{"compound": "tetragonal Al₂Zn₂Ba", "space_group": "I4/mmm, no. 139", "method": "DFT (PBEsol)", "phonon-limited resistivity at 300 K along the best direction [μΩ cm]": 16.22, "ratio of the highest to the lowest resistivity by direction": 1.55, "resistivity at 300 K of a square wire 8 nm wide [μΩ cm]": 30.2}
{"compound": "MnHg7O2", "space_group": "C2/m", "method": "DFT (r2SCAN)", "largest atomic moment [μB]": 2.90, "lead of parallel spins over the best other order [meV per magnetic atom]": -9.7}
{"compound": "monoclinic HgAu₂Cs₂", "space_group": "Cm, no. 8", "method": "optB86b-vdW", "density [g/cm³]": 7.32}
{"compound": "Cs2AuTl", "space_group": "Fm-3m", "method": "DFT (PBE)", "density [g/cm³]": 6.07, "energy above competing phases [meV/atom]": 253, "cohesive energy [eV/atom]": 1.59, "states at Fermi level [per eV per atom]": 1.48}
{"compound": "tetragonal ZnCuCsTe₂", "space_group": "I4̄m2, no. 119", "method": "DFT (PBE)", "density [g/cm³]": 5.57, "cohesive energy [eV/atom]": 2.58}
{"compound": "monoclinic Na₂S₄O₆·2H₂O", "space_group": "C2, no. 5", "method": "hybrid DFT (HSE06)", "theoretical band gap [eV]": 4.94}
{"compound": "monoclinic HfSrC₄", "space_group": "C2/m, no. 12", "method": "PET-OMat-S (machine-learned potential)", "lowest optical phonon at the zone centre (negative if imaginary) [cm⁻¹]": 90.57}
{"compound": "trigonal Bi₃TeI₇", "space_group": "P3m1, no. 156", "method": "HSE06 with spin-orbit coupling", "share of the conduction edge's spins on one axis in HSE06 [%]": 50, "spin splitting at the conduction edge in HSE06 [meV]": 29, "band gap with spin-orbit coupling in HSE06 [eV]": 1.40, "spin splitting at the valence edge in HSE06 [meV]": 24, "Rashba coefficient of the conduction edge in HSE06 [eV Å]": 0.69, "overall share of the conduction edge's spins on one axis in HSE06 [%]": 50}
{"compound": "In2AlPAs2", "space_group": "I-4m2", "method": "DFT (r2SCAN)", "formation energy [eV/atom]": -0.45}
{"compound": "rhombohedral Ba₂CaB₂O₆", "space_group": "R3̄m, no. 166", "method": "DFT (r2SCAN)", "volume [Å³/atom]": 13.8, "experiment": "Ba2CaB2O6 (C2/m): volume 13.76 Å³/atom (diffraction)"}
{"compound": "HfSi", "space_group": "Pm-3m", "method": "MACE-MPA-0 (machine-learned potential)", "formation energy [eV/atom]": -0.31, "experiment": "HfSi (Pnma): formation enthalpy -34 kcal/mol (298 K, listed as formation energy)"}
{"compound": "cubic Laves phase Pt₂Y", "method": "DFT (r2SCAN)", "formation energy [eV/atom]": -1.19}
{"compound": "hexagonal AlLiK₂F₆", "space_group": "P6₃mc, no. 186", "method": "r²SCAN0", "theoretical least direct gap [eV]": 11.42, "density [g/cm³]": 3.09, "energy above competing phases [meV/atom]": 10, "experiment": "AlLiK2F6 (high-temperature form, P3m1): density 2.998 g/cm³ (single crystal, X-ray density, X-ray diffraction)"}
{"compound": "layered LiCoO2", "space_group": "R-3m", "method": "DFT (PBEsol)", "lowest optical phonon at the zone centre (negative if imaginary) [cm⁻¹]": 247.2, "mean lattice thermal conductivity at 300 K [W/(m K)]": 28.98, "lattice thermal conductivity across the c axis at 300 K [W/(m K)]": 39.71, "lattice thermal conductivity along the c axis at 300 K [W/(m K)]": 7.513, "mean lattice thermal conductivity at 300 K with a single isotope of each element [W/(m K)]": 29.49, "experiment": "thermal conductivity 4 W/(m K) (polycrystal, 280 K, steady-state)"}
{"compound": "cubic CrV₃", "space_group": "Fm3̄m, no. 225", "method": "DFT (LDA)", "volume [Å³/atom]": 12.1}
{"compound": "monoclinic GaScN₂", "space_group": "Cm, no. 8", "method": "PET-OMAD-S (machine-learned potential)", "bulk modulus [GPa]": 152}
{"compound": "hexagonal La2O2S", "space_group": "P-3m1", "system": "+2.4% biaxial strain in the (0001) plane", "method": "DFT (r2SCAN)", "lattice constant a [Å]": 4.152, "lattice constant c [Å]": 6.813, "density [g/cm³]": 5.582, "mean distance to the nearest neighbour [Å]": 2.504, "shortest distance from La to its first shell of neighbours [Å]": 2.363, "longest distance from La to its first shell of neighbours [Å]": 2.476, "experiment": "unstrained La2O2S (hexagonal, P-3m1): a = 4.062, c = 6.943 Å, density 5.75 g/cm³"}
{"compound": "3R-WS2", "space_group": "R3m", "system": "+1.6% uniaxial strain along [11-20], other dimensions held", "method": "PBE+D3(BJ)", "static dielectric constant": 11.9}
{"compound": "tetragonal InTl₂Ca", "space_group": "P4/mmm, no. 123", "method": "DFT (PBEsol)", "formation energy [eV/atom]": -0.31}
{"compound": "orthorhombic CoCrO₅P", "space_group": "Pnma, no. 62", "method": "r²SCAN+U", "density [g/cm³]": 4.30, "energy above competing phases [meV/atom]": 7}
{"compound": "trigonal copper dialuminide (CuAl₂)", "space_group": "P3̄m1, no. 164", "method": "DFT (PBEsol)", "remark": "without LO-TO splitting", "highest zone-center phonon [cm-1]": 344}
{"compound": "tetragonal yttrium(III) phosphate", "method": "DFT (r2SCAN)", "highest zone-centre line's slope with pressure [cm⁻¹ per GPa]": 5.28, "highest zone-centre line's Grüneisen parameter": 0.72, "highest Raman-active line's slope with pressure [cm⁻¹ per GPa]": 5.52, "least Grüneisen parameter of a zone-centre line above 50 cm⁻¹": -5.22, "bulk modulus under hydrostatic pressure [GPa]": 145, "highest vibration at Γ, without the longitudinal shift [cm⁻¹]": 1057, "experiment": "highest zone-centre phonon 1058 cm⁻¹ (Raman)"}
{"compound": "Rh", "space_group": "Fm-3m", "method": "AM05", "theoretical band gap [eV]": 0.00, "experiment": "band gap 0 eV (a metal, no gap)"}
{"compound": "rhombohedral Rb₂SeCl₃I₃", "space_group": "R3m, no. 160", "system": "under 6 GPa pressure", "method": "PBE+D3(BJ)", "electron effective mass [m_e]": 0.20}
{"compound": "tetragonal Ti₂ZrN₃", "space_group": "I4/mmm, no. 139", "method": "DFT (PBEsol)", "volume [Å³/atom]": 10.3}
{"compound": "tetragonal ZnCa₂N₂", "space_group": "I4/mmm, no. 139", "system": "under 4 GPa pressure", "method": "DFT (PBEsol)", "remark": "without LO-TO splitting", "highest zone-center phonon [cm-1]": 701}
{"compound": "aluminium (Al)", "method": "EAM (force field)", "volume [Å³/atom]": 16.6, "experiment": "volume 16.41 Å³/atom (diffraction)"}
{"compound": "rock-salt LiCl", "space_group": "Fm-3m", "system": "+2.4% biaxial strain in the (001) plane", "method": "HSE06@PBE", "theoretical band gap [eV]": 7.63, "experiment": "unstrained LiCl (Fm-3m): band gap 9.4 eV"}
{"compound": "anatase (titanium(IV) oxide)", "system": "+1.5% (110) biaxial strain", "method": "PET-MAD-S 1.6 (machine-learned potential)", "volume [Å³/atom]": 11.5, "experiment": "unstrained TiO2 (I41/amd): volume 11.36 Å³/atom (diffraction)"}
{"compound": "SiSe2", "space_group": "I-42d", "method": "r²SCAN+rVV10", "volume [Å³/atom]": 25.6, "experiment": "SiSe2 (Ibam): volume 28.28 Å³/atom (diffraction)"}
{"compound": "cubic barium difluoride", "space_group": "Fm3̄m, no. 225", "system": "under 10 GPa pressure", "method": "DFT (PBEsol)", "lowest optical phonon at the zone centre (negative if imaginary) [cm⁻¹]": 247.9, "mean lattice thermal conductivity at 300 K [W/(m K)]": 24.16, "mean lattice thermal conductivity at 300 K with a single isotope of each element [W/(m K)]": 24.41, "experiment": "BaF2 (cubic, Fm-3m) at ambient pressure: thermal conductivity 11.7 W/(m K) (286 K)"}
{"compound": "tetragonal LaC2", "space_group": "I4/mmm", "system": "at 12 GPa", "method": "PET-OMat-S (machine-learned potential)", "remark": "without LO-TO splitting", "highest zone-center phonon [cm-1]": 1680}